cubic MgPtNiIn in F-43m (P = 8 GPa) was studied in PBEsol+DMFT, where its Sommerfeld coefficient γ equals 5.272 mJ/(mol K²).
orthorhombic Y12Co5Ag in Immm was studied in r2SCAN, where its energy above the hull (EAH) equals 11 meV atom⁻¹, its E_coh equals 4.31 eV atom⁻¹, its Fermi-level density of states equals 0.70 per eV per atom, its Sommerfeld parameter γ from the bare DOS at E_F equals 29.5 mJ/(mol K²) and its theoretical density equals 5.51 g/cm³.
Within r2SCAN, Ba3Mg4Au4 in Immm is found to have an energy above the hull (EAH) of 4 meV atom⁻¹, an E_coh of 3.04 eV atom⁻¹, a Fermi-level density of states of 0.52 per eV per atom, a Sommerfeld parameter γ from the bare DOS at E_F of 13.5 mJ/(mol K²), a theoretical density of 7.20 g/cm³ and a ΔE_f with SOC of -0.622 eV atom⁻¹.
cubic Ra4Au in Pm-3m was studied in r2SCAN, where its energy above the hull (EAH) equals 0.0 meV atom⁻¹, its E_coh equals 2.18 eV atom⁻¹, its Fermi-level density of states equals 0.47 per eV per atom, its Sommerfeld parameter γ from the bare DOS at E_F equals 5.60 mJ/(mol K²), its theoretical density equals 5.91 g/cm³ and its ΔE_f with SOC equals -0.319 eV atom⁻¹.
rhombohedral KCd4Sb3 in R-3m was studied in r2SCAN+rVV10, where its energy above the hull (EAH) equals 0.0 meV atom⁻¹, its E_coh equals 2.07 eV atom⁻¹, its Fermi-level density of states equals 0.03 per eV per atom, its Sommerfeld parameter γ from the bare DOS at E_F equals 0.56 mJ/(mol K²), its theoretical density equals 5.82 g/cm³ and its ΔE_f with SOC equals -0.243 eV atom⁻¹.
monoclinic La2Mg6Ag in C2/m was studied in r2SCAN, where its energy above the hull (EAH) equals 55 meV atom⁻¹, its E_coh equals 2.46 eV atom⁻¹, its Fermi-level density of states equals 0.49 per eV per atom, its Sommerfeld parameter γ from the bare DOS at E_F equals 10.44 mJ/(mol K²) and its theoretical density equals 3.77 g/cm³.
cubic perovskite SrVO3 was studied in PBEsol+DMFT at 600 K, paramagnetic, where its DMFT mass renormalization equals 1.65, its Sommerfeld coefficient γ per formula unit from DMFT equals 7.8 mJ/(mol K²), its maximum DMFT instantaneous local moment √⟨m_z²⟩ equals 1.58 μ_B, its largest persistent on-site moment along one axis in the paramagnetic DMFT solution equals 0.39 μ_B and its calculated paramagnetic-phase band gap from dynamical mean-field theory equals 0.0 eV. Measurements on it find a Sommerfeld coefficient of 8.2 mJ/(mol K²) (from about 0.5 to 20 K, by heat-pulse calorimetry, on a polycrystal).
BaTiN2 in P4/nmm was studied in a learned potential, harmonic, on a structure that the potential relaxed and DFT didn't, where its MLIP ratio of the top to the bottom of the first phonon gap (1 if gapless) equals 1.02, its vibrational zero-point energy calculated with a machine learning force field equals 62.0 meV atom⁻¹ and its S_vib (298 K, MLIP) equals 88.4 J/(mol K).
Within PBEsol+DMFT, Zr2NbSb in P4/mmm is found to have a Sommerfeld coefficient γ of 6.280 mJ/(mol K²).
Within PBEsol+DMFT, HfNbSi2C4 in P3m1 (-0.75% biaxial strain in the (0001) plane) is found to have a Sommerfeld coefficient γ of 8.464 mJ/(mol K²).
rhombohedral Ti6CSb in R-3 was studied in r2SCAN, where its energy above the hull (EAH) equals 43 meV atom⁻¹, its E_coh equals 5.24 eV atom⁻¹, its Fermi-level density of states equals 0.53 per eV per atom, its Sommerfeld parameter γ from the bare DOS at E_F equals 9.92 mJ/(mol K²), its theoretical density equals 5.38 g/cm³ and its ΔE_f with SOC equals -0.460 eV atom⁻¹.
tetragonal ordered Hf0.2Zr0.8N in I4/m was studied in r2SCAN, where its energy above the hull (EAH) equals 30 meV atom⁻¹, its E_coh equals 7.24 eV atom⁻¹, its Fermi-level density of states equals 0.32 per eV per atom, its Sommerfeld parameter γ from the bare DOS at E_F equals 1.50 mJ/(mol K²), its theoretical density equals 8.51 g/cm³ and its ΔE_f with SOC equals -1.928 eV atom⁻¹.
Within r2SCAN, orthorhombic Gd2SiO4Te in Pbcm is found to have a phonon contribution to the entropy (T = 50 K) of 20.0 J/(mol K), a phonon contribution to the entropy (T = 100 K) of 61.6 J/(mol K), a phonon contribution to the entropy (T = 200 K) of 134.4 J/(mol K), a phonon contribution to the entropy (T = 298 K) of 191.2 J/(mol K), a phonon contribution to the entropy (T = 600 K) of 310.4 J/(mol K) and a phonon contribution to the entropy (T = 1000 K) of 406.4 J/(mol K).
Within r2SCAN, tetragonal Ba3SrAm2Ir2O12 in P-4 is found to have an energy above the hull (EAH) of 8 meV atom⁻¹, an E_coh of 5.51 eV atom⁻¹, a Fermi-level density of states of 0.28 per eV per atom, a Sommerfeld parameter γ from the bare DOS at E_F of 13.4 mJ/(mol K²), a theoretical density of 8.85 g/cm³ and a ΔE_f with SOC of -2.520 eV atom⁻¹.
Sr2Pt4Zn3Al in P-4m2 was studied in r2SCAN, where its energy above the hull (EAH) equals 17 meV atom⁻¹, its E_coh equals 4.26 eV atom⁻¹, its Fermi-level density of states equals 0.35 per eV per atom, its Sommerfeld parameter γ from the bare DOS at E_F equals 8.3 mJ/(mol K²), its theoretical density equals 10.08 g/cm³ and its ΔE_f with SOC equals -0.799 eV atom⁻¹.
Within PBEsol+DMFT, orthorhombic PdSbAs in Pmn2_1 (+1.6% (001) biaxial strain) is found to have a Sommerfeld coefficient γ of 3.450 mJ/(mol K²).
rhombohedral LiDySe2 in R-3m was studied in r2SCAN, where its isochoric molar heat capacity at 50 K equals 35.2 J/(mol K), its isochoric molar heat capacity at 100 K equals 71.6 J/(mol K), its isochoric molar heat capacity at 200 K equals 91.2 J/(mol K), its isochoric molar heat capacity at 298 K equals 95.6 J/(mol K), its isochoric molar heat capacity at 600 K equals 98.8 J/(mol K) and its isochoric molar heat capacity at 1000 K equals 99.6 J/(mol K).
trigonal BiScRuO6 in P-31c was studied in r2SCAN, where its energy above the hull (EAH) equals 46 meV atom⁻¹, its E_coh equals 5.12 eV atom⁻¹, its Fermi-level density of states equals 0.12 per eV per atom, its Sommerfeld parameter γ from the bare DOS at E_F equals 2.61 mJ/(mol K²), its theoretical density equals 6.64 g/cm³ and its ΔE_f with SOC equals -1.766 eV atom⁻¹.
Within r2SCAN, hexagonal HfPdP in P-62m is found to have an energy above the hull (EAH) of 92 meV atom⁻¹, an E_coh of 5.64 eV atom⁻¹, a Fermi-level density of states of 0.51 per eV per atom, a Sommerfeld parameter γ from the bare DOS at E_F of 3.57 mJ/(mol K²), a theoretical density of 11.13 g/cm³ and a ΔE_f with SOC of -1.018 eV atom⁻¹.
V6AuSi in Pm-3 was studied in r2SCAN, where its energy above the hull (EAH) equals 32 meV atom⁻¹, its E_coh equals 4.80 eV atom⁻¹, its Fermi-level density of states equals 0.84 per eV per atom, its Sommerfeld parameter γ from the bare DOS at E_F equals 15.76 mJ/(mol K²), its theoretical density equals 8.13 g/cm³ and its ΔE_f with SOC equals -0.305 eV atom⁻¹.
Within r2SCAN+rVV10, rock-salt SrTe in Fm-3m is found to have an isochoric molar heat capacity at 50 K of 27.0 J/(mol K), an isochoric molar heat capacity at 100 K of 42.0 J/(mol K), an isochoric molar heat capacity at 200 K of 47.6 J/(mol K), an isochoric molar heat capacity at 298 K of 48.8 J/(mol K), an isochoric molar heat capacity at 600 K of 49.6 J/(mol K) and an isochoric molar heat capacity at 1000 K of 49.8 J/(mol K).
Within PBEsol+DMFT, WC-type NbN in P-6m2 is found to have a Sommerfeld coefficient γ of 0.282 mJ/(mol K²). When NbN (phase not stated) is measured, the Sommerfeld coefficient is 2.6 mJ/(mol K²) (low-temperature specific heat).
a-B0.78C0.13H0.09 (2.095 g/cc) was studied in r2SCAN+rVV10 (remark: a learned potential made the glass), where its phonon entropy at 300 K equals 0.832 k_B per atom and its ZPVE equals 136 meV atom⁻¹.
Within r2SCAN, tetragonal La5Zn4Ge in P4/mmm is found to have an energy above the hull (EAH) of 72 meV atom⁻¹, an E_coh of 3.36 eV atom⁻¹, a Fermi-level density of states of 0.93 per eV per atom, a Sommerfeld parameter γ from the bare DOS at E_F of 22.0 mJ/(mol K²) and a theoretical density of 6.42 g/cm³.
Within r2SCAN, beta-cristobalite SiO2 in I-42d is found to have an entropy at 298.15 K of 40.62 J/(mol K). In the lab, SiO2 (α-quartz, P3121) shows a standard entropy of 41.8 J/(mol K) (298.15 K).
Ba2P2TeO9 in P-1 was studied in r2SCAN, where its isochoric molar heat capacity at 50 K equals 62 J/(mol K), its isochoric molar heat capacity at 100 K equals 126 J/(mol K), its isochoric molar heat capacity at 200 K equals 202 J/(mol K), its isochoric molar heat capacity at 298 K equals 246 J/(mol K), its isochoric molar heat capacity at 600 K equals 309 J/(mol K) and its isochoric molar heat capacity at 1000 K equals 333 J/(mol K).
Within r2SCAN, harmonic, at constant volume, D019 YAl3 in P63/mmc is found to have a C_v (r2SCAN, harmonic, T = 298 K) of 90.0 J/(mol K).
Within PBEsol+DMFT, cubic Mo in Fm-3m is found to have a Sommerfeld coefficient γ of 3.420 mJ/(mol K²). As measured, Mo (Im-3m) has a Sommerfeld coefficient of 1.83 mJ/(mol K²).
Within r2SCAN+U, quasi-harmonic to first order, at constant pressure, with the electrons' part, if any, CrGeO4 in C2/m is found to have a heat capacity at constant pressure at 300 K (r2SCAN+U) of 106.2 J/(mol K).
Within r2SCAN, orthorhombic Ru3CuGa4 in Pmmm is found to have an energy above the hull (EAH) of 10 meV atom⁻¹, an E_coh of 4.59 eV atom⁻¹, a Fermi-level density of states of 0.23 per eV per atom, a Sommerfeld parameter γ from the bare DOS at E_F of 4.40 mJ/(mol K²) and a theoretical density of 9.94 g/cm³.
Within r2SCAN, hexagonal HfZrBiP in P-6m2 is found to have an energy above the hull (EAH) of 0.0 meV atom⁻¹, an E_coh of 5.45 eV atom⁻¹, a Fermi-level density of states of 0.25 per eV per atom, a Sommerfeld parameter γ from the bare DOS at E_F of 2.32 mJ/(mol K²), a theoretical density of 9.78 g/cm³ and a ΔE_f with SOC of -1.010 eV atom⁻¹.
monoclinic V2MoTe6 in C2/m was studied in PBEsol+DMFT, where its Sommerfeld coefficient γ equals 6.831 mJ/(mol K²).